Crystal & Symmetry & System & Method & Remark & Result & experiment \\
\hline
YSc₅Al₄ & P4/mmm & - & r2SCAN & - & states at the Fermi level per eV per atom of its element (Y 4d) 1.26; states at the Fermi level per eV per atom of its element (Sc 3d) 0.72; states at the Fermi level per eV per atom of its element (Al 3p) 0.15 & - \\
Sr₄Nb₂O₉ & P6₃/m & Sr vacancy (V_Sr), 4f (1/3, 2/3, z) with z = 0.14, growth limit where the defect's ΔH_f is lowest & r2SCAN with HSE06 band edges & further charges may be stable & formation energy with Fermi level at valence band top (charge +2) 1.95 eV; formation energy with Fermi level at valence band top (charge 0) 3.42 eV; formation energy with Fermi level at valence band top (charge -1) 4.58 eV; formation energy with Fermi level at valence band top (charge -2) 6.34 eV & - \\
TiAl3-type VPt₃ & - & - & SCAN & - & lattice constant a 3.826 Å; lattice constant c 7.867 Å & a = 3.839, c = 7.796 Å (diffraction) \\
Sc3Ni2Si3 & Cmcm & (010) surface, ending in 2 Sc over 2 Si & r2SCAN & - & work function 3.29 eV & - \\
W₂PtRu & Amm2 & - & PBEsol & without LO-TO splitting & top optical phonon 228 cm⁻¹ & - \\
TbFe₂B₂ & I4/mmm & - & r2SCAN & - & vibrational free energy (50 K) 57 meV/atom; vibrational free energy (100 K) 56 meV/atom; vibrational free energy (200 K) 45 meV/atom; vibrational free energy (298 K) 26 meV/atom; vibrational free energy (600 K) -69 meV/atom; vibrational free energy (1000 K) -252 meV/atom & - \\
K3O4Br & I4/mmm & - & HSE06 & - & calculated band gap 0.00 eV & - \\
CsBiCuF6 & P1 & - & r2SCAN & - & volume 19.5 Å³ per atom & - \\